Simulation summary

Calculations on tetragonal Ca2PtAu3Sn4 [No. 115] with DFT-r2SCAN yield a volume per atom of 23.8 Å³ per atom.

With DFT-PBE, we obtain for monoclinic K2EuSiSe5 [No. 14] a volume per atom of 29.4 Å³ per atom. In experiments on it, the volume is 28.44 Å³/atom (171 K, diffraction).